DFT results

Task: estimate the r²SCAN+rVV10 result for rhombohedral Nd7NiBr12 (R-3).
Answer: average partial charge on neodymium by Bader partitioning 1.63 e, average partial charge on nickel by Bader partitioning -2.48 e and average partial charge on bromine by Bader partitioning -0.75 e

Task: estimate the DFT (r2SCAN) result for tetragonal Ca2ZnN2 (I4/mmm) (remark: without LO-TO splitting).
Answer: maximum zone-center phonon frequency (no LO-TO splitting) 690 cm⁻¹

Q: What does r²SCAN shifted to the HSE06 gap give for RbBa2SbO5 (Immm)?
A: The direct optical absorption onset E_onset at 1 μm⁻¹ is 4.96 eV, the calculated absorption edge offset above Eg is 0.74 eV, the direct optical absorption onset E_onset at 10 μm⁻¹ is 5.33 eV, the direct absorption coefficient at 589 nm is 0.00 per μm and the η_max of an ideal 0.5 μm thick solar cell (direct transitions only) is 0.0 %.

Q: What does r²SCAN+rVV10 give for a-AlCaSiOxNy (Al:Ca:Si = 54:30:16, O:N = 62:38) (remark: a learned potential made the glass; this method failed its lab check; its conductivities tend to be low)?
A: The Allen–Feldman (AF) thermal conductivity at T = 300 K is 1.08 W/mK and the thermal diffusivity a (T = 300 K) is 0.496 mm²/s.

Task: estimate the r²SCAN with HSE06 band edges result for Mg vacancy in Mg2ZnSeS2 (Cmc21) (in the growth that favours it most).
Answer: formation energy in the -2 charge state with the Fermi level at the valence band maximum 5.57 eV

Q: What does r²SCAN + spin-orbit coupling give for hole transport in triclinic As2Se3 (P-1)?
A: The S (600 K, doping 1e+18 cm⁻³) is 600 μV K⁻¹, the S (600 K, doping 1e+19 cm⁻³) is 402 μV K⁻¹, the S (600 K, doping 1e+20 cm⁻³) is 210 μV K⁻¹ and the S (600 K, doping 1e+21 cm⁻³) is 61 μV K⁻¹.

Q: What does a model fitted to full electron-phonon transport (PBEsol, on bands fitted to HSE06's, with spin-orbit coupling) give for chalcopyrite ZnGeP2 (I-42d) (carriers: holes)?
A: The optimised power factor S²σ for hole doping (directional mean, model calibrated on full matrix elements) is 24 μW/(cm K²).

Task: estimate the hybrid DFT (HSE06) result for orthorhombic Cr2ZrO7 (Pnnm).
Answer: calculated direct gap Eg^dir 0.51 eV

Q: What does r²SCAN + spin-orbit coupling give for rhombohedral NbVMnNi9 (R3m)?
A: The spin magnetisation is 0.44 T.

Q: What does hybrid DFT (HSE06) give for tetragonal In4N2PAs (I-42m)?
A: The calculated Eg is 0.0 eV.

Q: What does DFT (r2SCAN) give for trigonal Cd2TeS (P3m1)?
A: The calculated EP at the smallest direct gap is 1.47 eV.

Q: What does r²SCAN with HSE06 band edges give for a S_{O} center in anticotunnite Li2O (growth conditions giving the lowest defect formation energy) (remark: further charges may be stable)?
A: The formation energy in the +1 charge state with the Fermi level at the valence band maximum is 0.82 eV, the formation energy in the 0 charge state with the Fermi level at the valence band maximum is 1.94 eV, the formation energy in the -1 charge state with the Fermi level at the valence band maximum is 9.05 eV and the formation energy in the -2 charge state with the Fermi level at the valence band maximum is 16.36 eV.

Task: estimate the DFT (r2SCAN) result for orthorhombic Ba4MnPu3O12 (Fmm2).
Answer: electron effective mass mn* (density of states) 11 m_0, effective density of states at the conduction band edge at 300 K 8.6e+20 cm⁻³, energy separation to the next conduction band of the same spin 0.07 eV, effective mass of holes 5.9 m_0, hole density-of-states effective mass 8.5 m_0 and NV (300 K) 6.2e+20 cm⁻³

Task: estimate the r²SCAN+U result for triclinic BaFe2Nb4O14 (P-1).
Answer: mean Ba Bader volume 27.0 Å³, mean Fe Bader volume 7.6 Å³, mean Nb Bader volume 11.3 Å³ and mean O Bader volume 17.0 Å³

Q: What does r²SCAN+rVV10 give for tetragonal Ba2ZrSe2S2 (I4/mmm)?
A: The mean Ba Bader volume is 27.7 Å³, the mean Zr Bader volume is 12.2 Å³, the mean Se Bader volume is 40.8 Å³ and the mean S Bader volume is 26.6 Å³.

Q: What does r²SCAN+rVV10 give for a-Si–C–N (29 at.% Si, 35 at.% C and 36 at.% N, mass density 2.783 g cm⁻³) (remark: a learned potential made the glass)?
A: The κ_min (Cahill-Pohl, 300 K) is 1.6 W/mK, the high-temperature minimum thermal conductivity (Cahill model) is 2.6 W/mK, the longitudinal elastic wave speed is 10.3 km/s and the shear-wave velocity VS is 5.98 km/s.

Q: What does r²SCAN+rVV10 give for a-Ta0.76Ti0.14Si0.1O2.38 (remark: a learned potential made the glass; this method failed its lab check; its conductivities tend to be low)?
A: The Allen–Feldman (AF) thermal conductivity at T = 300 K is 0.690 W/mK and the thermal diffusivity a (T = 300 K) is 0.313 mm²/s.

Q: What does DFT (r2SCAN) give for ZnO (P3m1) (at 300 K)?
A: The ω at 50% κph accumulation is 73 cm⁻¹ and the ω at 90% κph accumulation is 162 cm⁻¹.

Q: What does DFT (r2SCAN) give for rhombohedral GdBiO3 (R-3) (remark: not an altermagnet)?
A: The current spin polarization along the optimal direction is 0.00 %, the max. AM spin splitting is 0.00 eV and the average AM spin splitting is 0.000 eV.

Task: estimate the DFT (r2SCAN) result for La2Pt4Al5 (Fmmm).
Answer: average interband dielectric loss factor ε″ over the 800–2500 nm band 35

Q: What does DFT (PBEsol) give for trigonal HfV5 (P-3m1)?
A: The bulk modulus is 164 GPa.

Task: estimate the hybrid DFT (HSE06) result for tetragonal Al2TeSe2 (I41md).
Answer: calculated Eg 3.3 eV

Task: estimate the r²SCAN+D3(BJ)-ATM result for tetragonal Ca4ClF3At4 (I-42m).
Answer: total (electronic + ionic) dielectric constant 14

Task: estimate the DFT (r2SCAN) result for delafossite CuRhO2 (R-3m).
Answer: specific heat cv at 298 K 0.374 J/(g K)

Q: What does r²SCAN+rVV10 give for BaGeSe2 (Pmc21)?
A: The elastic constant C44 is 20.7 GPa, the elastic constant C55 is 26.0 GPa and the elastic constant C66 is 34.3 GPa.

Task: estimate the r²SCAN with HSE06 band edges result for N on O's site in Ba4PtTi2O10 (Cmce) (site 16g at 0.23 0.11 0.96).
Answer: zero-phonon line for electron capture in charge state 0 1.95 eV, structural relaxation energy after a defect of charge 0 captures an electron 0.91 eV, average phonon energy for electron capture in charge state 0 57 meV, S (Huang–Rhys, lower bound) for e⁻ capture at q = 0 16.1, classical electron capture barrier for charge state 0 0.29 eV and peak photon energy emitted if electron capture by the 0 charge state is radiative 1.04 eV

Q: What does DFT (LDA) give for monoclinic Li2WO3(TeO3) (P21/c)?
A: The V/N is 11 Å³ per atom.
When it is measured, the volume is 12.21 Å³/atom (293 K, diffraction).

Q: What does DFT (r2SCAN) give for HfPd6Te (P4/mmm)?
A: The per-atom electron population of the occupied Hf(5d) states is 2.7, the occupied Hf 5d band centre relative to EF is -3.34 eV, the per-atom electron population of the occupied Pd(4d) states is 9.3, the occupied Pd 4d band centre relative to EF is -2.97 eV, the per-atom electron population of the occupied Te(5s) states is 1.8 and the occupied Te 5s band centre relative to EF is -12.28 eV.

Q: What does r²SCAN+rVV10+SOC give for rhombohedral Li2TlBiBr6 (R-3)?
A: The E_f is -1.3 eV/atom.

Q: What does DFT (r2SCAN) give for monoclinic Ni7Pt4Ge (Cm)?
A: The E_f is -0.1 eV/atom.

Q: What does r²SCAN+rVV10 give for molybdenum ditelluride (001) [P21/m] deposited on manganese sulfide (100) [Fm-3m]?
A: The shortest distance across the interface is 3.41 Å and the interfacial dipole shift is -0.03 eV.

Task: estimate the r²SCAN+rVV10 with HSE06 band edges result for zirconia(210) [Pca21] on gallium nitride (11-20) [P63mc].
Answer: barrier height for holes going from ZrO2 to GaN -1.47 eV and barrier height for electrons going from GaN to ZrO2 0.829 eV
Experimentally, the interface of GaN with ZrO2 has a valence band offset of 1 eV (GaN's edge is the higher, film, ZrO2 by atomic layer deposition, XPS) and a conduction band offset of 1.2 eV (ZrO2's edge is the higher, film, ZrO2 by atomic layer deposition, XPS).